Calculated properties

rhombohedral LaAmN₂ in R-3m, No. 166
functional: r²SCAN
nearest-neighbour Am–N distance: 2.51 Å
nearest-neighbour La–N distance: 2.63 Å

MgCr3VS8 in R3m
functional: HSE06
computed smallest direct band-gap energy E_g,dir: 1.32 eV
density: 3.31 g/cm^3
energy above the convex hull of competing phases: 96 meV per atom

orthorhombic Ag₂GeO₃ (010)/trirutile MgSb₂O₆ (101) interface
functional: r²SCAN+rVV10 with HSE06 band edges
valence-band edge of the film above that of the substrate: 2.12 eV
conduction-band edge of the film above that of the substrate: 0.0858 eV

Th2O(PO4)2 in Cmce, S on O's site, site 8f at 0 0.05 0.62, in the growth that favours it most
functional: r²SCAN with HSE06 band edges
remark: further charges may be stable
formation energy at the VBM for charge state +3: -3.70 eV
formation energy at the VBM for charge state +2: -3.03 eV
formation energy at the VBM for charge state +1: -0.53 eV
formation energy at the VBM for charge state 0: 0.86 eV
formation energy at the VBM for charge state -2: 11.30 eV

CePI in C2/m
functional: r²SCAN+rVV10
computed smallest direct band-gap energy E_g,dir: 0.48 eV
computed energy gap including spin-orbit interaction: 0.42 eV

ZnAlON in Pca21, at 300 K
functional: r²SCAN
a-axis lattice thermal conductivity: 28 W/m·K
κ_L,b: 24 W/m·K
lattice thermal conductivity along the c axis: 33 W/m·K

triclinic AcPd₄H₆ in P1, No. 1
functional: r²SCAN
unscreened intraband plasma energy: 3.14 eV
minimum principal-axis bare plasma energy ħω_p,min: 2.65 eV
solar absorptance α_s (opaque): 59 %
visible light transmittance of a 10 nm film: 42 %
avg. Im ε_inter for λ from 800 to 2500 nm: 14

rhombohedral KHI in R3m, No. 160
functional: r²SCAN+rVV10
ΔH_f: -1.1 eV per atom

orthorhombic NiSi (111) covered by fcc Pt (111)
functional: r²SCAN+rVV10
separation work: 4.50 J m-2
minimum interfacial distance: 2.25 Å
contact potential difference: 0.98 eV

monoclinic CaTe₂O₅ in P2₁/c, No. 14, at T = 300 K
functional: r²SCAN
κ_lat: 1.3 W/m·K
lattice thermal conductivity without isotope scattering: 1.3 W/m·K
lattice thermal conductivity κ_L for 100 nm grains: 1.1 W/m·K
lattice thermal diffusivity: 0.70 mm²/s
volumetric heat capacity at constant volume: 1.91 MJ/(m³ K)
anharmonic linewidth/frequency (heat-capacity-weighted, %): 4.5

monoclinic Hg₂TiV₂S₆ in C2/m, No. 12
functional: r²SCAN + spin-orbit coupling
spin magnetisation: 0.12 T

tetragonal CeTcAsN in P4/nmm, No. 129
functional: r²SCAN
mean net atomic charge of Ce from Bader analysis: 1.97 e
mean net atomic charge of Tc from Bader analysis: 0.17 e
mean net atomic charge of As from Bader analysis: -0.70 e
mean net atomic charge of N from Bader analysis: -1.43 e

monoclinic In₇Ga₃Sn₂ in P2/m, No. 10
functional: r²SCAN
shortest Ga–Ga distance: 2.48 Å
nearest-neighbour Ga–Sn distance: 2.77 Å
nearest-neighbour In–Ga distance: 2.86 Å
shortest In–In distance: 3.01 Å

Sn2GeSi in P-4m2, -1.5% biaxial strain in the (001) plane
functional: r²SCAN
mean atomic volume: 27 Å3/atom

hexagonal Nb₄AuC₃ in P6₃/mmc, No. 194
functional: r²SCAN
density: 9.56 g/cm^3
energy above the convex hull of competing phases: 35 meV per atom
atomization energy per atom: 7.07 eV per atom
total density of states (TDOS) at E_F: 0.48 per eV per atom

orthorhombic Ba₂InSbSe₅ in Cmc2₁, No. 36
functional: r²SCAN+rVV10
remark: has imaginary modes; without LO-TO splitting
highest phonon wavenumber at q = 0 (without LO–TO splitting): 236 1/cm

orthorhombic ZrMnNi in Amm2, No. 38
functional: r²SCAN
magnetic moment per atom: 0.9 Bohr magnetons per atom

orthorhombic Ru₂I₅Cl in Amm2, No. 38
functional: HSE06
computed smallest direct band-gap energy E_g,dir: 0.80 eV
computed energy gap including spin-orbit interaction: 0.80 eV
computed E_g^dir (with SOC): 0.84 eV

triclinic TaBrCl₄ in P-1, No. 2
functional: HSE06
computed VBM–CBM gap: 3.6 eV

rhombohedral Cr₂GeVS₆ in R3, No. 146
functional: r²SCAN
m*_DOS (electrons): 1.0 m0
conduction-band effective DOS at 300 K: 2.7e+19 per cm³
energy difference from the first conduction band to the next with the same spin: 0.37 eV
effective mass (holes): 5.6 m0
hole density-of-states effective mass: 6.6 m0
effective density of states at the valence band edge at 300 K: 4.2e+20 per cm³

Sr2Au5Al in I4mm
functional: r²SCAN
unscreened intraband plasma energy: 4.80 eV
minimum principal-axis bare plasma energy ħω_p,min: 3.31 eV
plasmonic FOM (−Re ε/Im ε) at 633 nm: 0.22
solar absorptance α_s (opaque): 35 %
visible light transmittance of a 10 nm film: 25 %
width of the hyperbolic region: 0.00 eV

monoclinic C₈H₁₂Cl₂CuN₆ in P2₁/c, No. 14
functional: r²SCAN+rVV10
hole effective mass at 2° from the a axis: 13 m0
hole effective mass along the b axis: 17 m0

orthorhombic Ti₃Sn in Pmmn, No. 59
functional: r²SCAN
Curie-Weiss temperature θ_CW: -339 K

orthorhombic Cu₂HgSnS₄ in Pmn2₁, No. 31
functional: HSE06
computed smallest direct band-gap energy E_g,dir: 0.74 eV
computed energy gap including spin-orbit interaction: 0.73 eV
computed E_g^dir (with SOC): 0.73 eV
experiment: Cu2HgSnS4 (I-42m): band gap = 0.83 eV (powder, UV/Vis/NIR diffuse reflectance), band gap = 0.9 eV (powder, diffuse reflectance)

monoclinic InSe, P_{Se}, under the most favorable growth conditions for the defect
functional: r²SCAN+rVV10 with HSE06 band edges
formation energy with the Fermi level at midgap: 0.92 eV

hexagonal ZrO
functional: r²SCAN
mean on-site interatomic force constant (IFC) for Zr: 298 N/m
mean on-site interatomic force constant (IFC) for O: 189 N/m

triclinic C₈H₁₇ClF₂N₃O₂P in P-1, No. 2
functional: r²SCAN+rVV10 shifted to the HSE06 gap
RI (long-wavelength limit): 1.57
high-frequency dielectric constant: 2.47
real part of the complex refractive index at 589 nm: 1.58
Δn (long-wavelength limit): 0.057
birefringence Δn at 589 nm: 0.061
Abbe number V_d: 61

beta-NbPd₃, (001) facet
functional: r²SCAN
surface energy γ: 2.0 J m-2

C12H12MnN10O2S2 in P21/c
functional: r²SCAN+rVV10
number of electrons in occupied 3d states per Mn atom: 5.2
normalized first moment of the occupied Mn 3d projected density of states about the VBM: -1.77 eV
number of electrons in occupied 2p states per C atom: 2.2
normalized first moment of the occupied C 2p projected density of states about the VBM: -6.42 eV
number of electrons in occupied 2p states per O atom: 5.0
normalized first moment of the occupied O 2p projected density of states about the VBM: -5.90 eV

monoclinic Na₃Ca₂NbSe₆ in C2/m, No. 12
functional: r²SCAN+rVV10 shifted to the HSE06 gap
computed onset–gap separation (E_onset − E_gap): 0.27 eV
direct absorption onset at α = 10 μm⁻¹: 1.74 eV
α_dir(589 nm): 33 per μm
η_max of an ideal 0.5 μm thick solar cell (direct transitions only): 25.5 %

amorphous Al2O3, Si on O's site, mean over sites, Fermi level at the valence band's top, against Si and O2 molecules
functional: r²SCAN
remark: the same calculation in HSE06 failed its lab check; a learned potential made the glass
defect formation energy E_f in the +2 charge state: 3.38 eV
defect formation energy E_f in the +1 charge state: 6.23 eV
defect formation energy E_f in the 0 charge state: 8.98 eV
defect formation energy E_f in the -1 charge state: 13.14 eV
defect formation energy E_f in the -2 charge state: 16.81 eV

Rb2MgClBr3 in Immm, (100) surface, 7.5 Å film
functional: r²SCAN
surface energy γ: 0.2 J m-2